Calculated properties

Q: What does PET-OMAD-S (machine-learned potential) give for hexagonal close-packed Ti?
A: The lowest optical phonon at the zone centre (negative if imaginary) is 135.9 cm⁻¹, the mean linear thermal expansion coefficient at 300 K is 3.934 10⁻⁶/K, the mean Grüneisen parameter at 300 K is 0.554, the heat capacity at constant pressure at 300 K is 23.33 J/(mol K) and the entropy at 298.15 K is 30.18 J/(mol K).
Measurements on it find a linear thermal expansion coefficient of 8.9 10⁻⁶/K (hcp, 293 to 473 K), a Grüneisen parameter of 1.18 (at normal volume (V/V0 = 1)), a heat capacity of 25.3 J/(mol K) and a standard entropy of 30.7 J/(mol K) (hexagonal, 298 K).

Task: estimate the PET-OMAD-S (machine-learned potential) result for Mg2LuAg (F-43m).
Answer: lowest optical phonon at the zone centre (negative if imaginary) 91.36 cm⁻¹, mean linear thermal expansion coefficient at 300 K 21.14 10⁻⁶/K, mean Grüneisen parameter at 300 K 1.834, heat capacity at constant pressure at 300 K 98.56 J/(mol K) and entropy at 298.15 K 161.12 J/(mol K)

Task: estimate the PET-OMAD-S (machine-learned potential) result for WGe2 (No. 139).
Answer: lowest optical phonon at the zone centre (negative if imaginary) 166.9 cm⁻¹, mean linear thermal expansion coefficient at 300 K 8.801 10⁻⁶/K, thermal expansion coefficient across the c axis at 300 K 8.896 10⁻⁶/K, thermal expansion coefficient along the c axis at 300 K 8.610 10⁻⁶/K, mean Grüneisen parameter at 300 K 1.886 and heat capacity at constant pressure at 300 K 71.40 J/(mol K)

Task: estimate the PBEsol result for hexagonal La2O3 (P-3m1).
Answer: lowest optical phonon at the zone centre (negative if imaginary) 103.9 cm⁻¹, mean linear thermal expansion coefficient at 300 K 12.62 10⁻⁶/K, thermal expansion coefficient across the c axis at 300 K 10.46 10⁻⁶/K, thermal expansion coefficient along the c axis at 300 K 16.92 10⁻⁶/K, mean Grüneisen parameter at 300 K 1.983 and heat capacity at constant pressure at 300 K 110.15 J/(mol K)
As measured, it has a linear thermal expansion coefficient of 11.9 10⁻⁶/K (298 to 1053 K), a linear thermal expansion coefficient of 11.9 10⁻⁶/K (hexagonal) and a heat capacity of 108.8 J/(mol K) (298.15 K, evaluated compilation).

Task: estimate the PET-OMAD-S (machine-learned potential) result for SnCa3Se4 (No. 65).
Answer: lowest optical phonon at the zone centre (negative if imaginary) 61.20 cm⁻¹, mean linear thermal expansion coefficient at 300 K 15.00 10⁻⁶/K, mean Grüneisen parameter at 300 K 1.484, heat capacity at constant pressure at 300 K 196.16 J/(mol K) and entropy at 298.15 K 308.32 J/(mol K)

Task: estimate the r2SCAN result for MgGeN2 (No. 156).
Answer: lowest optical phonon at the zone centre (negative if imaginary) 164.6 cm⁻¹, mean linear thermal expansion coefficient at 300 K 4.938 10⁻⁶/K, thermal expansion coefficient across the c axis at 300 K 5.497 10⁻⁶/K, thermal expansion coefficient along the c axis at 300 K 3.819 10⁻⁶/K, mean Grüneisen parameter at 300 K 0.899 and heat capacity at constant pressure at 300 K 69.36 J/(mol K)

Q: What does r2SCAN give for AlTa (No. 65)?
A: The lowest optical phonon at the zone centre (negative if imaginary) is 199.4 cm⁻¹, the mean linear thermal expansion coefficient at 300 K is 7.149 10⁻⁶/K, the mean Grüneisen parameter at 300 K is 1.555, the heat capacity at constant pressure at 300 K is 46.32 J/(mol K) and the entropy at 298.15 K is 58.04 J/(mol K).
In experiments on AlTa (phase not stated), the linear thermal expansion coefficient is 11.43 10⁻⁶/K.

Task: estimate the r2SCAN result for RuCrTa2 (No. 225).
Answer: lowest optical phonon at the zone centre (negative if imaginary) 168.3 cm⁻¹, mean linear thermal expansion coefficient at 300 K 5.459 10⁻⁶/K, mean Grüneisen parameter at 300 K 1.667, heat capacity at constant pressure at 300 K 94.08 J/(mol K) and entropy at 298.15 K 119.44 J/(mol K)